Rh5Ti4Hf (space group P4/mmm) was studied in DFT-r2SCAN, where its energy above the hull (EAH) equals 44 meV atom⁻¹, its cohesive energy Ec equals 6.03 eV/atom, its electronic density of states at the Fermi level N(EF) equals 1.09 per eV per atom, its γ_band equals 25.6 mJ/(mol K²), its D_calc equals 9.65 g cm⁻³ and its heat of formation with spin-orbit effects included equals -0.801 eV/atom.
Sr2Ca3Pt4 (space group P21/c) was studied in DFT-r2SCAN, where its energy above the hull (EAH) equals 0.0 meV atom⁻¹, its cohesive energy Ec equals 4.55 eV/atom, its electronic density of states at the Fermi level N(EF) equals 0.36 per eV per atom, its γ_band equals 7.65 mJ/(mol K²), its D_calc equals 7.94 g cm⁻³ and its heat of formation with spin-orbit effects included equals -0.873 eV/atom.
InNiLa (space group C2/m) was studied in DFT-r2SCAN, where its energy above the hull (EAH) equals 0.0 meV atom⁻¹, its cohesive energy Ec equals 4.20 eV/atom, its electronic density of states at the Fermi level N(EF) equals 0.53 per eV per atom, its γ_band equals 3.72 mJ/(mol K²) and its D_calc equals 7.57 g cm⁻³.
Within DFT-r2SCAN, Mg2Ag8Sn (space group C2/m) is found to have an energy above the hull (EAH) of 27 meV atom⁻¹, a cohesive energy Ec of 2.76 eV/atom, an electronic density of states at the Fermi level N(EF) of 0.26 per eV per atom, a γ_band of 6.8 mJ/(mol K²), a D_calc of 8.63 g cm⁻³ and a heat of formation with spin-orbit effects included of -0.068 eV/atom.
Within DFT-r2SCAN, Ga9Ir3Sc2 (space group Cmcm) is found to have an energy above the hull (EAH) of 0.0 meV atom⁻¹, a cohesive energy Ec of 4.59 eV/atom, an electronic density of states at the Fermi level N(EF) of 0.27 per eV per atom, a γ_band of 8.8 mJ/(mol K²), a D_calc of 9.68 g cm⁻³ and a heat of formation with spin-orbit effects included of -0.656 eV/atom.
Within DFT-r2SCAN, Mo2C (space group P-31m) is found to have an energy above the hull (EAH) of 19 meV atom⁻¹, a cohesive energy Ec of 6.41 eV/atom, an electronic density of states at the Fermi level N(EF) of 0.64 per eV per atom, a γ_band of 4.53 mJ/(mol K²) and a D_calc of 9.07 g cm⁻³. In experiments on Mo2C (Pbcn), the Sommerfeld coefficient is 5.61 mJ/(mol K²) (at a low temperature, from the heat capacity, on a polycrystal). In experiments on Mo2C (hexagonal L'3, P63/mmc), the density is 9.06 g/cm³ (x-ray). In experiments on Mo2C (β, hexagonal, P63/mmc), the cohesive energy is 7.18 eV per atom (atomization energy from thermochemical data at 298 K).
Within DFT-r2SCAN, Nb3Ti3Sb2 (space group R32) is found to have an energy above the hull (EAH) of 5 meV atom⁻¹, a cohesive energy Ec of 5.20 eV/atom, an electronic density of states at the Fermi level N(EF) of 1.17 per eV per atom, a γ_band of 22.00 mJ/(mol K²), a D_calc of 7.68 g cm⁻³ and a heat of formation with spin-orbit effects included of -0.398 eV/atom.
AlPt2HfSr (space group I-4m2) was studied in DFT-r2SCAN, where its energy above the hull (EAH) equals 68 meV atom⁻¹, its cohesive energy Ec equals 5.62 eV/atom, its electronic density of states at the Fermi level N(EF) equals 0.72 per eV per atom, its γ_band equals 8.50 mJ/(mol K²), its D_calc equals 10.53 g cm⁻³ and its heat of formation with spin-orbit effects included equals -0.990 eV/atom.